DFT results

Q: What does r²SCAN+U give for CoVO3 (Cc)?
A: The calculated least direct gap is 0.82 eV.

Q: What does DFT-r2SCAN give for AuBaAs (#194)?
A: The shear modulus is 34 GPa and the Young's modulus is 86 GPa.

Experimentally, YS (Fm-3m) has a shear modulus of 48.88 GPa (NaCl type, polycrystal), a Young's modulus of 125.5 GPa (single crystal, isotropic average of ultrasonic single-crystal elastic constants), a C11 of 250 GPa and a C12 of 20 GPa.
Q: What does DFT-PBE give for rock-salt YS (Fm-3m)?
A: The density of states within about 0.2 eV of the Fermi level is 0.442 states/eV per atom, the mean Fermi velocity is 8.992 10⁵ m/s, the shear modulus (Hill average) is 44.55 GPa, the Young's modulus (Hill average) is 115.9 GPa, the elastic constant C11 is 238.0 GPa and the elastic constant C12 is 26.13 GPa.

Q: What does r²SCAN+rVV10 give for LiAuI3Br (Pc) (no spin)?
A: The volume is 31.6 Å³/atom.

Task: estimate the DFT-r2SCAN result for NbTaMgO₆ (#113) (-2.4% [001] uniaxial strain).
Answer: calculated smallest direct gap 2.889 eV

Task: estimate the DFT-PBE result for PdCsPS₄ (#140).
Answer: volume 34.6 Å³/atom

Task: estimate the DFT-r2SCAN result for MgI2O8 (P2).
Answer: density 4.99 g/cm³, energy above competing phases 191 meV/atom and cohesive energy 3.06 eV/atom

Measurements on NiSi2 (Fm-3m) at ambient pressure find a volume of 13.17 Å³/atom (diffraction).
Q: What does GFN1-xTB (tight binding) give for CaF2-type nickel disilicide (at a pressure of 10 GPa)?
A: The volume is 13.8 Å³/atom.

As measured, CaO (Fm-3m) at ambient pressure has a band gap of 7.0 eV.
Task: estimate the GW (G0W0@PBE) result for B1 calcia (at a pressure of 12 GPa).
Answer: calculated band gap 5.88 eV

Q: What does DFT-HSE06 give for Ti2N2IBr (Cmcm)?
A: The calculated band gap is 0.66 eV.

Q: What does DFT-PBEsol give for LiTc2B2 (P4/mbm)?
A: The energy of formation is -0.40 eV/atom.

Q: What does DFT-PBE give for CrTl₃Cl₅ (#140)?
A: The energy of formation is -0.95 eV/atom.

Task: estimate the rev-vdW-DF2 result for a 2D sheet of Ge₂SbBiS₅ (#156) (thickness 1 layer).
Answer: cleavage energy 0.31 J/m2

Q: What does DFT (LDA) give for Mo₃Ag (#123)?
A: The calculated band gap is 0.00 eV.

Q: What does DFT-PBEsol give for ordered Ta₀.₅Nb₀.₅Ru (#123)?
A: The lowest optical phonon at the zone centre (negative if imaginary) is 110.0 cm⁻¹.

Q: What does DFT-r2SCAN give for Hf2OsSi2 (P4/mbm)?
A: The density is 12.38 g/cm³, the cohesive energy is 6.92 eV/atom and the states at Fermi level is 0.295 per eV per atom.

Experimentally, AuZn (Pm-3m) has a volume of 16.23 Å³/atom (diffraction).
Task: estimate the MACE-MPA-0 (machine-learned potential) result for B2 AuZn (Pm-3m).
Answer: volume 16.2 Å³/atom

Q: What does MACE-MPA-0 (machine-learned potential) give for Na₃OI (#221)?
A: The longitudinal speed of sound in a polycrystal is 4.608 km/s, the transverse speed of sound in a polycrystal is 2.843 km/s and the elastic Debye temperature is 335.7 K.

Q: What does DFT-r2SCAN give for half-Heusler PdMgSb (#216)?
A: The net moment is 0.00 μB/atom.

Q: What does DFT-r2SCAN give for Rh₂Ni (#71)?
A: The energy of formation is 0.04 eV/atom.

Experiment gives Sn (I41/amd) a Young's modulus of 55 GPa (polycrystal, rolled). Experiment gives Sn (tetragonal, I41/amd) a shear modulus of 20.4 GPa (polycrystal).
Task: estimate the DFT-PBEsol result for lonsdaleite-type elemental tin.
Answer: shear modulus (Hill average) 22.93 GPa, Young's modulus (Hill average) 58.40 GPa, elastic constant C11 76.57 GPa, elastic constant C12 30.11 GPa, elastic constant C13 20.79 GPa and elastic constant C33 89.76 GPa

Q: What does DFT-r2SCAN give for Be₂B₂O₃ (#141)?
A: The volume is 6.9 Å³/atom.

Task: estimate the DFT-PBE result for the (010) surface of Hf4CN (Cmmm) (7.5 Å film).
Answer: work function 3.37 eV

Q: What does Boltzmann equation in PET-MAD (on a structure that the potential relaxed and DFT didn't) give for AgNaRbP (#11) (temperature: 300)?
A: The free path beyond which half of the heat is carried at 300 K by the Boltzmann equation in a learned potential is 12.5 nm.

Task: estimate the revPBE result for a sheet of MoSeTe (two layers, turned 180°, Te over a hollow).
Answer: calculated smallest direct gap 0.746 eV

Task: estimate the DFT-r2SCAN result for B2 TlMg.
Answer: density 7.95 g/cm³, energy above competing phases 11 meV/atom, cohesive energy 1.93 eV/atom and states at Fermi level 0.34 per eV per atom

Task: estimate the a switching path (energies and Berry phases in r²SCAN+rVV10) result for MnH3AsO6 (P63).
Answer: ideal switching field 7.6 MV/cm

Task: estimate the r²SCAN+rVV10 result for CrHf₅Te₂ (#140).
Answer: density 12.05 g/cm³, cohesive energy 5.64 eV/atom and states at Fermi level 0.606 per eV per atom

Q: What does WC give for fluorite cadmium difluoride (+2.4% (001) biaxial strain) (remark: doubtful)?
A: The hole mass (harmonic mean over directions) is 2.669 m_e.

Q: What does DFT-r2SCAN give for Ca₂K₈Rb₃H₇ (#139)?
A: The net moment is 0.00 μB/atom.

Q: What does r²SCAN+rVV10 give for NiRb₂Cl₆ (#225)?
A: The density is 3.26 g/cm³, the energy above competing phases is -10 meV/atom and the cohesive energy is 3.11 eV/atom.

Task: estimate the DFT-r2SCAN result for Al₈Fe₄Ca (#139).
Answer: volume 14.8 Å³/atom